Computed values

matlockite (PbClF) (P4/nmm, no. 129) was studied in DFT-HSE06, where its computed band gap equals 4.53 eV. As measured, PbClF (P4/nmm) has an optical gap of 4.59 eV (single crystal, transmission edge).
NaSiH₃ (Cm, no. 8) was studied in DFT-HSE06, where its computed band gap equals 3.38 eV.
Within DFT-PBE, Hf₂Zr₃O₁₀ (R3̄m, no. 166) is found to have a computed band gap of 3.40 eV.
Within mBJ, Sc2InAlO6 (R3) (+1% biaxial strain in the (0001) plane) is found to have a computed band gap of 5.65 eV.
Within DFT-r2SCAN, LiLaGeS₄ (P2₁, no. 4) is found to have a computed band gap of 3.04 eV.
Li₂MoO₃(OH)₂ (Cc, no. 9) was studied in DFT-HSE06, where its computed band gap equals 4.33 eV.
Pb₂ZnWO₆ (C2, no. 5) was studied in DFT-r2SCAN, where its computed band gap equals 3.08 eV.
B2 CoAl (Pm-3m) (-1% biaxial strain in the (001) plane) was studied in rVV10, where its computed band gap equals 0.00 eV. Measurements on unstrained CoAl (Pm-3m) find a band gap of 0 eV (metallic, no gap).
Ga3AsO6 (P-3) was studied in DFT-HSE06, where its computed band gap equals 4.59 eV.
Within r2SCAN+rVV10, Li₇Ag₅S₆ (C2, no. 5) is found to have a computed band gap of 1.57 eV.
O3-NaRhO₂ (under biaxial strain of +2% in the (0001) plane) was studied in DFT-PBEsol, where its computed band gap equals 1.02 eV. Experimentally, unstrained NaRhO2 (R-3m) has a band gap of 1.8 eV (298 K, UV-vis diffuse reflectance).
Within r2SCAN+D4, NH₃Se₂Br₂ (P1̄, no. 2) is found to have a computed band gap of 1.05 eV.
LiLuO₂ (P2/m, no. 10) was studied in PBE0, where its computed band gap equals 6.39 eV.
Within DFT-HSE06, MgZn₂N₂ (P3̄m1, no. 164) is found to have a computed band gap of 1.50 eV.
Within r2SCAN+rVV10, CaCd₃O₄ (Pm3̄m, no. 221) is found to have a computed band gap of 0.43 eV.
Ca3PbSe4 (Pm-3m) was studied in DFT-r2SCAN, where its computed band gap equals 1.29 eV.
Within DFT-PBE, TiVO₄ (P2, no. 3) is found to have a computed band gap of 0.00 eV.
Within HSE06@PBE, AlB₂N₂P (I4̄m2, no. 119) is found to have a computed band gap of 1.91 eV.
NaH (Fm-3m) was studied in HSE06@PBE, where its computed band gap equals 4.85 eV.
Cs2Al2As2O7 (P-3m1) was studied in DFT-HSE06, where its computed band gap equals 5.52 eV.
Within DFT-PBE, CaHf2SnO6 (Pmn21) is found to have a computed band gap of 2.86 eV.
RuMoN (I4̄m2, no. 119) was studied in DFT-PBE, where its computed band gap equals 0.00 eV.
Within DFT-HSE06, KSbF4 (P4/nmm) is found to have a computed band gap of 1.25 eV.
TiWPtCu (P4mm) was studied in DFT-PBEsol, where its computed band gap equals 0.00 eV.